Simulation summary

With r²SCAN shifted to the HSE06 gap, we obtain for Ti2ON2 (space group P1) an index of refraction at 43° to the b-axis for a wavelength of 589 nm of 3.26, a refractive index n at 30° from [100] (λ = 589 nm) of 3.30 and a refractive index (589 nm, 43° from c) of 3.36. Calculations on As3 Cs1 Hf2 O12 (space group R-3c, No. 167) with r²SCAN shifted to the HSE06 gap yield an index of refraction at 589 nm for light polarized perpendicular to the c-axis of 1.72 and an index of refraction for c-polarized light (589 nm) of 1.75. With r²SCAN+U shifted to the HSE06 gap, we obtain for Cl1 F6 Rb2 W1 (space group P1, No. 1) an index of refraction at 36° to the b-axis for a wavelength of 589 nm of 1.54, a refractive index n at 5° from [100] (λ = 589 nm) of 1.56 and a refractive index (589 nm, 20° from c) of 1.57. With r²SCAN shifted to the HSE06 gap, we obtain for Cu2GaSbS4 (space group Pmn21) a refractive index at 589 nm for light polarized along a of 4.21, an index of refraction along b at a wavelength of 589 nm of 3.49 and an index of refraction for c-polarized light (589 nm) of 3.72. Calculations on K3TlCl4 (space group I4/mmm) with r²SCAN shifted to the HSE06 gap with spin–orbit coupling yield an index of refraction at 589 nm for light polarized perpendicular to the c-axis of 1.78 and an index of refraction for c-polarized light (589 nm) of 1.73. Calculations on C7H14BiNO2S2 (space group P21, No. 4) with r²SCAN+rVV10 shifted to the HSE06 gap yield a refractive index (589 nm, 15° from c) of 1.92, an index of refraction along b at a wavelength of 589 nm of 1.96 and a refractive index n at 35° from [100] (λ = 589 nm) of 1.97. With r²SCAN shifted to the HSE06 gap, we obtain for magnesium metaborate (space group C2/c, No. 15) a refractive index n at 16° from [100] (λ = 589 nm) of 1.66, a refractive index (589 nm, 34° from c) of 1.68 and an index of refraction along b at a wavelength of 589 nm of 1.68. Measurements on MgB2O4 (phase not stated) find a refractive index of 1.66 (at 589 nm, greatest principal value). Calculations on Ca1 Cl6 Mg1 Mn1 (space group P42nm, No. 102) with r²SCAN+U shifted to the HSE06 gap yield an index of refraction at 589 nm for light polarized perpendicular to the c-axis of 1.74 and an index of refraction for c-polarized light (589 nm) of 1.76. Calculations on caesium superoxide (space group C2/m, No. 12) with r²SCAN shifted to the HSE06 gap yield an index of refraction along b at a wavelength of 589 nm of 1.71, a refractive index (589 nm, 4° from c) of 1.89 and an index of refraction at 589 nm approximately perpendicular to the bc-plane of 2.32. Calculations on Bi3 Fe1 O6 (space group Cmc21, No. 36) with r²SCAN+U shifted to the HSE06 gap yield a refractive index at 589 nm for light polarized along a of 2.47, an index of refraction along b at a wavelength of 589 nm of 2.42 and an index of refraction for c-polarized light (589 nm) of 2.51. Calculations on K2 Mg1 P2 Yb1 (space group P-4m2, No. 115) with r²SCAN+rVV10 shifted to the HSE06 gap yield an index of refraction at 589 nm for light polarized perpendicular to the c-axis of 2.83 and an index of refraction for c-polarized light (589 nm) of 2.67. Calculations on Ir2 La5 O12 (space group C2/m, No. 12) with r²SCAN shifted to the HSE06 gap yield an index of refraction along b at a wavelength of 589 nm of 1.44, a refractive index (589 nm, 6° from c) of 2.16 and an index of refraction at 589 nm approximately perpendicular to the bc-plane of 2.43. With r²SCAN+rVV10 shifted to the HSE06 gap, we obtain for C8H12CuN2O8S2 (space group P21/c) a refractive index (589 nm, 24° from c) of 1.59, an index of refraction along b at a wavelength of 589 nm of 1.77 and a refractive index n at 30° from [100] (λ = 589 nm) of 1.84. Calculations on YZn3Sb3 (space group P63/mmc) with r²SCAN+rVV10 shifted to the HSE06 gap yield an index of refraction at 589 nm for light polarized perpendicular to the c-axis of 4.91 and an index of refraction for c-polarized light (589 nm) of 5.16. With r²SCAN shifted to the HSE06 gap, we obtain for TiO(SO4)·H2O (space group P212121, No. 19) a refractive index at 589 nm for light polarized along a of 1.98, an index of refraction along b at a wavelength of 589 nm of 1.75 and an index of refraction for c-polarized light (589 nm) of 1.86. Calculations on Ag1 Mg5 O6 (space group C2/m, No. 12) with r²SCAN shifted to the HSE06 gap yield a refractive index n at 33° from [100] (λ = 589 nm) of 1.94, an index of refraction along b at a wavelength of 589 nm of 2.33 and a refractive index (589 nm, 56° from c) of 3.31. Calculations on Bi1 Cs1 Na2 (space group P-3m1, No. 164) with r²SCAN+rVV10 shifted to the HSE06 gap yield an index of refraction at 589 nm for light polarized perpendicular to the c-axis of 3.07 and an index of refraction for c-polarized light (589 nm) of 3.55. With r²SCAN+U shifted to the HSE06 gap, we obtain for ZnCoF5 (space group C2/c) an index of refraction for c-polarized light (589 nm) of 1.55, an index of refraction along b at a wavelength of 589 nm of 1.61 and a refractive index at 589 nm normal to the bc plane of 1.75. With r²SCAN shifted to the HSE06 gap, we obtain for tetragonal zircon bismuth orthovanadate an index of refraction at 589 nm for light polarized perpendicular to the c-axis of 2.28 and an index of refraction for c-polarized light (589 nm) of 2.57. In the lab, BiVO4 (phase not stated) shows a refractive index of 2.45 (single crystal, at 670 nm, mean refractive index). With r²SCAN shifted to the HSE06 gap, we obtain for LiSiS2 (space group P2/m) a refractive index n for 589 nm light polarised normal to (001) of 2.22, an index of refraction along b at a wavelength of 589 nm of 2.40 and a refractive index at 589 nm for light polarized along a of 2.46. Calculations on erbium oxyorthosilicate (space group P21/c, No. 14) with r²SCAN shifted to the HSE06 gap yield a refractive index n at 31° from [100] (λ = 589 nm) of 1.83, an index of refraction along b at a wavelength of 589 nm of 1.84 and a refractive index (589 nm, 46° from c) of 1.85. When Er2SiO5 (C2/c) is measured, the refractive index is 1.807 (at 589 nm, least principal value). Calculations on Cs2Rb2Sb2O5 (space group Cm) with r²SCAN+rVV10 shifted to the HSE06 gap yield a refractive index n at 20° from [100] (λ = 589 nm) of 1.81, an index of refraction along b at a wavelength of 589 nm of 1.88 and a refractive index (589 nm, 29° from c) of 1.89. Calculations on MgZnGeO4 (space group Imma) with r²SCAN shifted to the HSE06 gap yield a refractive index at 589 nm for light polarized along a of 1.85, an index of refraction along b at a wavelength of 589 nm of 1.87 and an index of refraction for c-polarized light (589 nm) of 1.86. With r²SCAN shifted to the HSE06 gap, we obtain for Cu2MgSe2 (space group Pnnm) a refractive index at 589 nm for light polarized along a of 3.01, an index of refraction along b at a wavelength of 589 nm of 3.01 and an index of refraction for c-polarized light (589 nm) of 3.04. Calculations on Cd1 La2 O6 Pt1 (space group P21/c, No. 14) with r²SCAN shifted to the HSE06 gap yield a refractive index (589 nm, 52° from c) of 2.29, a refractive index n at 17° from [100] (λ = 589 nm) of 2.33 and an index of refraction along b at a wavelength of 589 nm of 2.35. With r²SCAN+rVV10 shifted to the HSE06 gap, we obtain for Cl2 I4 Rb2 Tc1 (space group C2/m, No. 12) an index of refraction at 589 nm approximately perpendicular to the bc-plane of 2.17, a refractive index (589 nm, 9° from c) of 2.67 and an index of refraction along b at a wavelength of 589 nm of 2.89. Calculations on gallium(III) iodide (space group P21/c, No. 14) with r²SCAN+rVV10 shifted to the HSE06 gap yield an index of refraction along b at a wavelength of 589 nm of 2.23, a refractive index n for 589 nm light polarised normal to (001) of 2.25 and a refractive index at 589 nm for light polarized along a of 2.26. Calculations on Ba2RhTaO6 (space group P63/mmc) with r²SCAN shifted to the HSE06 gap yield an index of refraction at 589 nm for light polarized perpendicular to the c-axis of 2.26 and an index of refraction for c-polarized light (589 nm) of 2.32. With r²SCAN shifted to the HSE06 gap, we obtain for ordered PbZr0.5Ti0.5O3 (space group Cm, No. 8) a refractive index n at 12° from [100] (λ = 589 nm) of 2.37, a refractive index (589 nm, 12° from c) of 2.45 and an index of refraction along b at a wavelength of 589 nm of 2.49. Measurements on PbZr0.5Ti0.5O3 (alloy, P4mm) find a refractive index of 2.54 (film, ellipsometry at 633 nm). Calculations on PbYInBr6 (space group P-31c) with r²SCAN+rVV10 shifted to the HSE06 gap yield an index of refraction at 589 nm for light polarized perpendicular to the c-axis of 2.16 and an index of refraction for c-polarized light (589 nm) of 2.11. With r²SCAN shifted to the HSE06 gap, we obtain for Mn1 S5 Sr2 Y1 (space group Cmc21, No. 36) a refractive index at 589 nm for light polarized along a of 2.00, an index of refraction along b at a wavelength of 589 nm of 2.55 and an index of refraction for c-polarized light (589 nm) of 2.26. Calculations on C7H12Ag3N3O6S (space group P-1, No. 2) with r²SCAN+rVV10 shifted to the HSE06 gap yield a refractive index n at 52° from [100] (λ = 589 nm) of 1.73, an index of refraction at 12° to the b-axis for a wavelength of 589 nm of 1.95 and a refractive index n at 38° from [100] (λ = 589 nm) of 2.09.